Computed values

Mg2Pt5Zn3 (Cmmm) by r2SCAN meta-GGA -> electron-phonon resistivity at 300 K 4.1 micro-ohm cm
strontium thiocyanate (C2/c) by r2SCAN meta-GGA -> net spin moment 0.00 μB per atom
SrSn2Bi (P4/mmm) by DFT (PBE) -> formation energy per atom -0.40 eV per atom
Nb2Tc (I4/mmm) by r2SCAN meta-GGA -> mean atomic volume 16.7 Å³ per atom
inverse perovskite Lu3InN by DFT (PBEsol) -> electron-phonon resistivity at 300 K 21.1 micro-ohm cm
LiBiSe2 (R-3m) by DFT (PBEsol) -> me* 0.17 m_0
WB2P4 (P6_3mc) by r2SCAN meta-GGA -> computed direct band gap 1.07 eV
K2AsP2 (Fmmm) by r2SCAN+rVV10 -> formation energy per atom -0.54 eV per atom
crystal of CuScO2 with magnesium doping of 10^19.98 per cm³, thermally annealed at 350 °C following 350 °C growth at anion share 1 and copper share 1 under hydrogen at 10^−0.5 bar by VASP (PBEsol with hybrid band edges) (remark: hydrogen from H2 or its compound with the anion, whichever gives it the lower chemical potential) -> acceptor energy level 0.256 eV
silver tantalate (R-3c) by DFT (PBEsol) -> shear modulus (VRH average) 71.69 GPa, Hill Young's modulus EH 192.0 GPa, highest zone-center phonon frequency of the computed cell 903.8 1/cm, Poisson's ratio (Hill) 0.339, polycrystalline longitudinal elastic wave velocity vl 5.611 km s⁻¹, shear sound speed (polycrystalline) 2.769 km s⁻¹
K2NaInF6 (Fm-3m) by CHGNet 0.3.0 (machine-learned potential) -> polycrystalline longitudinal elastic wave velocity vl 4.148 km s⁻¹, shear sound speed (polycrystalline) 2.210 km s⁻¹, Debye temperature from elastic wave velocities 288.1 K
BiCuSCl2 (Cmcm), gap: HSE06, wavelength: 1550, thickness: 500 by HSE06, changed by as much as spin-orbit coupling changes PBE's -> computed band gap in the presence of spin-orbit coupling 1.43 eV; vs lab value: band gap 1.25 eV (orthorhombic Cmcm, powder, UV-vis-NIR diffuse reflectance)